{"compound": "CoNiSi", "space_group": "Pnma", "method": "DFT-r2SCAN", "Co phonon band center [cm^-1]": 212, "Ni phonon band center [cm^-1]": 215, "Si phonon band center [cm^-1]": 321}
{"compound": "ordered AgGaS₀.₅Se₁.₅", "space_group": "C2", "method": "DFT-r2SCAN", "enthalpy of formation [eV/atom]": -0.57}
{"compound": "melt-quenched amorphous Si–C (50 at.% Si and 50 at.% C, 2.487 g/cm3)", "method": "DFT-r2SCAN", "remark": "a learned potential made the glass", "ε(0)": 11.877}
{"compound": "alpha-LiNbWO₆", "method": "DFT-r2SCAN", "maximum longitudinal piezoelectric coefficient e_33* [C/m²]": 1.67, "maximum longitudinal piezoelectric strain coefficient [pC/N]": 17.7, "largest shear piezoelectric modulus d [pC/N]": 45.6, "magnitude of the hydrostatic piezoelectric coefficient d_h [pC/N]": 0.0, "max. longitudinal piezo voltage constant g [mV m/N]": 11.5, "maximum k_t² [%]": 0.8}
{"compound": "RhCuGa2", "space_group": "P4222", "method": "r2SCAN+rVV10", "G [GPa]": 65, "Young's modulus of elasticity [GPa]": 172}
{"compound": "Sb3O4Cl", "space_group": "P2/c", "system": "(100) surface, ending in half a plane of Cl over Sb, from the bulk band edges", "method": "DFT-HSE06", "E_vac − E_CBM [eV]": 3.39}
{"compound": "SmZn₂Al₂", "space_group": "I4/mmm", "method": "DFT-r2SCAN", "mean atomic volume [Å3/atom]": 18.6}
{"compound": "LaCN₂Cl", "space_group": "P2₁/m", "system": "biaxial ε_∥ = -2.4%, (001) plane", "method": "DFT-PBEsol", "maximum first-shell Cl–neighbour separation r_max [Å]": 3.482, "strain perpendicular to the (001) plane [%]": 2.199}
{"compound": "Cs₂RbYF₆(210) surface", "space_group": "Fm3̄m", "system": "terminated by F over RbYF₂, from the bulk band edges", "method": "DFT-HSE06", "VBM depth below vacuum [eV]": 8.65}
{"compound": "SnZnS₂", "space_group": "P3m1", "method": "rev-vdW-DF2", "remark": "doubtful: the gap is so narrow that the bands may be crossed or inverted", "theoretical band-gap energy [eV]": 0.05}
{"compound": "ScSb(100) on monoclinic HfO₂(101̄)", "method": "r2SCAN+rVV10 with HSE06 band edges", "remark": "this method failed a lab check: a barrier's change between two metals on one substrate", "n-SBH [eV]": 1.84, "p-SBH [eV]": 3.83}
{"compound": "YSc₃O₆", "space_group": "Ia3̄", "system": "electrons as charge carriers", "method": "r2SCAN + SOC", "Seebeck coefficient at room temperature and a carrier concentration of 1e+18 cm⁻³ [μV K⁻¹]": -503, "Seebeck coefficient at room temperature and a carrier concentration of 1e+19 cm⁻³ [μV K⁻¹]": -307, "Seebeck coefficient at room temperature and a carrier concentration of 1e+20 cm⁻³ [μV K⁻¹]": -131, "Seebeck coefficient at room temperature and a carrier concentration of 1e+21 cm⁻³ [μV K⁻¹]": -36}
{"compound": "InB₄Sb₅", "space_group": "Imm2", "method": "r2SCAN+SOC", "electronic DOS in a window of about ±0.2 eV centered on the Fermi energy [states/eV per atom]": 0.071}
{"compound": "In₃AsSe₃", "space_group": "Cm", "method": "r2SCAN+rVV10", "C11 [GPa]": 63.7, "C12 [GPa]": 12.4, "C13 [GPa]": 17.6, "C22 [GPa]": 74.3, "C23 [GPa]": 23.3, "C33 [GPa]": 57.4}
{"compound": "Cu₇Zn₄Al", "space_group": "P1̄", "method": "DFT-r2SCAN", "C11 [GPa]": 205, "C12 [GPa]": 117, "C13 [GPa]": 89.6, "C22 [GPa]": 232, "C23 [GPa]": 69.8, "C33 [GPa]": 254}
{"compound": "yttrium vanadate", "space_group": "P4/nbm", "measured": "YVO4 (I41/amd): thermal conductivity 8.9 W/(m K) (in the basal plane, 295 K, quasi-one-dimensional flash method), thermal conductivity 12.1 W/(m K) (along c, 295 K, quasi-one-dimensional flash method)", "method": "DFT-PBEsol", "lowest Γ-point phonon frequency excluding acoustic modes (imaginary reported as negative) [cm^-1]": 134.3, "average κ_L at room temperature [W/mK]": 5.248, "κ_ph(300 K) perpendicular to the c axis [W/mK]": 5.132, "κ_ph ∥ c at room temperature [W/mK]": 5.480, "average lattice thermal conductivity of the isotopically pure crystal at room temperature [W/mK]": 5.251}